First-principles data

Q: What does PBE0-1/3 give for Zn incorporated on the Cr sublattice in Cr3 In1 Mg2 S8 (R3̄m, rhombohedral) (substituted fraction x = 1/6) (remark: not the ground state)?
A: The calculated width of the largest electronic gap close to EF is 2.092 eV, the net spin magnetisation per cell is 14 Bohr magnetons and the largest local magnetic moment (spin contribution) is 3.017 Bohr magnetons.

Q: What does HSE06 hybrid DFT give for Si incorporated on the As sublattice (site 2 of 2) in ordered AlP₀.₆₂₅As₀.₃₇₅ (Cm, monoclinic) (dopant: Si, 8.33%) (remark: doubtful: the cell isn't fully relaxed)?
A: The calculated width of the largest electronic gap close to EF is 2.044 eV and the calculated occupied-unoccupied gap is 0.000 eV.

Q: What does HSE06 hybrid DFT give for a neutral Cs interstitial in Ag2 Bi1 Cs4 P1 (Amm2, orthorhombic) (32-atom host supercell)?
A: The calculated width of the largest electronic gap close to EF is 1.483 eV and the calculated occupied-unoccupied gap is 0.000 eV.

Q: What does r2SCAN meta-GGA give for Bi incorporated on the P sublattice in K2 P1 Rb1 (Fm3̄m, cubic) (substituted fraction x = 1/8)?
A: The calculated width of the largest electronic gap close to EF is 1.370 eV and the calculated occupied-unoccupied gap is 1.370 eV.

Q: What does HSE06 hybrid DFT give for Bi substituting for Pt in Tl2PtCl4Br2 (I4/mmm) (1 in 4) (remark: doubtful: a missing or small moment may come from starting with too little spin, or none)?
A: The calculated width of the largest electronic gap close to EF is 1.894 eV and the calculated occupied-unoccupied gap is 0.000 eV.

Q: What does M06-2X give for Ga6AlSb7 (Cm)?
A: The calculated width of the largest electronic gap close to EF is 3.239 eV and the calculated occupied-unoccupied gap is 3.239 eV.

Q: What does HSE06 hybrid DFT give for Ca2 La1 N4 Ta1 (Pmn2₁, orthorhombic)?
A: The calculated width of the largest electronic gap close to EF is 3.185 eV and the calculated occupied-unoccupied gap is 3.185 eV.

Task: estimate the HISS result for Al1 As2 B4 P3 (R3m, rhombohedral).
Answer: calculated width of the largest electronic gap close to EF 1.185 eV and calculated occupied-unoccupied gap 1.185 eV

Q: What does DFT (PBEsol) give for Na incorporated on the Sr sublattice in tetragonal SrTiO₃ (I4/mcm, tetragonal) (substituted fraction x = 1/8)?
A: The calculated width of the largest electronic gap close to EF is 1.914 eV and the calculated occupied-unoccupied gap is 0.000 eV.
As measured, undoped SrTiO3 (perovskite, I4/mcm) has a band gap of 3.26 eV (single crystal, 3 K, optical absorption).

Q: What does HSE06 hybrid DFT give for In2Ga5AlP8 (P3m1)?
A: The calculated width of the largest electronic gap close to EF is 1.549 eV and the calculated occupied-unoccupied gap is 1.549 eV.

Q: What does HSE03 give for Sn incorporated on the Si sublattice in chalcopyrite ZnSiP₂ (I4̄2d, tetragonal) (dopant: Sn, 10%)?
A: The calculated width of the largest electronic gap close to EF is 1.864 eV and the calculated occupied-unoccupied gap is 1.864 eV.
As measured, undoped ZnSiP2 (I-42d) has a band gap of 2.07 eV (experimental pseudodirect gap quoted from Landolt-Börnstein).

Task: estimate the HISS result for Ag1 Ba2 Li1 P2 (P6̄m2, hexagonal).
Answer: calculated width of the largest electronic gap close to EF 1.340 eV and calculated occupied-unoccupied gap 1.340 eV

Task: estimate the r2SCAN meta-GGA result for a neutral missing Te atom (site 4 of 7) in Cd2 Te7 Zn5 (R3m, rhombohedral) (42-atom host supercell).
Answer: calculated width of the largest electronic gap close to EF 1.437 eV and calculated occupied-unoccupied gap 1.437 eV

Task: estimate the RS-DDH result for Cr incorporated on the Ti sublattice in half-Heusler TiPtGe (F4̄3m, cubic) (dopant: Cr, 12.5%).
Answer: calculated width of the largest electronic gap close to EF 0.555 eV, calculated occupied-unoccupied gap 0.555 eV, net spin magnetisation per cell 2 Bohr magnetons and largest local magnetic moment (spin contribution) 3.030 Bohr magnetons